Simulation summary

Ca2Pt4GaGe3 in P-4m2 by r2SCAN => magnitude of the Ga quadrupole coupling constant 16.9 MHz, frequency of the uppermost Ga NQR line 8.45 MHz
cubic MgAl2O4(111) on hexagonal perovskite Ba5Nb4O15(0001) by r2SCAN+rVV10 => work of interfacial separation 2.40 J/m2, shortest interatomic distance across the interface 1.89 angstrom, interfacial dipole shift 0.723 eV
La3Ga3Cr2O12 in Ia-3d, temperature: 600 by r2SCAN+U => Γ_4ph/Γ_total of heat-carrying phonons at 600 K (r2SCAN+U, BTE) 5.0 %
HfPdAgZn in F-43m by r2SCAN => reflection dip wavelength λ_dip 550 nm, reflectance at the dip minimum 31 %
Y2Ru3Ir in R-3m by r2SCAN => calculated VBM–CBM gap 0.00 eV
Ho3CuGeS7 in P63 by r2SCAN => highest polar LO phonon frequency 435 cm-1
hcp Ca in P63/mmc by PBEsol => mean atomic volume 40.8 Å³/atom [experiment: Ca (Fm-3m): volume = 43.34 Å³/atom (diffraction)]
Ti2GeN in P63/mmc, +6.75% shear strain between [0001] and [1-100] by TPSS => density of electronic states g(E) within roughly 0.2 eV on either side of the Fermi level 0.536 states/eV per atom
Hf3Co2NiGa3 in P-62m by r2SCAN => principal component of the electric field gradient at the gallium site 4.44 ×10²¹ V/m², gallium electric field gradient (EFG) asymmetry parameter 0.70, magnitude of the Ga quadrupole coupling constant 18.4 MHz, frequency of the uppermost Ga NQR line 9.90 MHz
Cr3B4 in Immm by r2SCAN => magnetization M 0.00 μB per atom
Li2Nd3In4 in C2/m by r2SCAN => mean atomic volume 25.9 Å³/atom
Bi5FeTi3O15 in P21 by r2SCAN+U => conduction-band effective mass along b 5.8 m_0, effective electron mass in the a direction 27 m_0
LuTc2 Laves phase by r2SCAN => average imaginary part of the interband relative permittivity (800–2500 nm) 62
orthorhombic yttrium fluoride, migration of the C interstitial, q=-2, unpaired electrons: 2 by HSE06 => Em along [0 0 1] 0.87 eV
Ge2S2SeTe in Pm by HSE06+D3(BJ) => calculated VBM–CBM gap 0.00 eV
ErMnO3 in P63cm by r2SCAN+U => me* (DOS) 1.1 m_0, effective density of states for electrons at room temperature 2.7e+19 cm^-3, energy difference from the first conduction band to the next with the same spin 0.00 eV, separation between Ec↑ and Ec↓ 0.61 eV, effective mass of a hole (m*h) 6.0 m_0, hole DOS mass mdh 5.5 m_0
Pd2Zn3In in P6/mmm by r2SCAN => reflectivity (450 nm) 57 %, reflectivity (550 nm) 51 %, reflectivity (633 nm) 49 %, reflectivity (650 nm) 51 %
Nb2B3 in Cmcm, dilute Zn impurity by r2SCAN (remark: it replaces Nb; with a chemical potential of -1.39 eV for the replaced atom) => E_sol relative to the pure solute element 1.56 eV
CoAsO4 in C2/m, +2.4% biaxial strain in the (100) plane by HSE06+D3(BJ) => calculated Eg (direct) 4.285 eV, energy relative to the unstrained structure 19.93 meV atom⁻¹, half-trace of the in-plane stress tensor (compression negative) 12.70 GPa
Sr2ScO3Cl in P4/nmm, +1.5% uniaxial strain along [110] by r2SCAN+D3(BJ)-ATM => ε∞ (isotropic average) 3.562, mean long-wavelength refractive index 1.887
Pb2HgSnS4 in Pmm2 by MS0 => density of electronic states g(E) within roughly 0.4 eV on either side of the Fermi level 0.140 states/eV per atom
amorphous Lu0.7Zr0.3O1.65–4H-SiC interface by r2SCAN with hybrid band edges (remark: a learned potential made the glass; this method failed a lab check: barrier for electrons) => CBO (Lu0.7Zr0.3O1.65 relative to 4H-SiC) 0.491 eV
ScInS3 in Cmc21 by AMSET without the carriers' screening of phonons (r2SCAN's bands fitted to HSE06's, with spin-orbit coupling) => relative contribution of polar optical phonons to electron scattering in the pure crystal at 900 K 96 %, AMSET n-type PF_best/PF_worst at 900 K and the optimal doping for the best axis 22.5, AMSET-calculated best-axis power factor (PF) at 900 K, maximized over electron concentration 16.8 μW/(cm K²), n-type electrical conductivity from AMSET at a carrier density of 10¹⁹ cm⁻³ and T = 900 K 5 S/cm, electron drift mobility μ computed using AMSET at a carrier density of 10¹⁹ cm⁻³ and 900 K 3 cm²/(V s)
Na2Cu3Ge4O12 in P-1, 600 K by r2SCAN => median group velocity vg of the heat carriers in the most thermally resistive direction 1.1 km s⁻¹, κ-weighted median phonon lifetime for transport along the least conductive direction 2.4 ps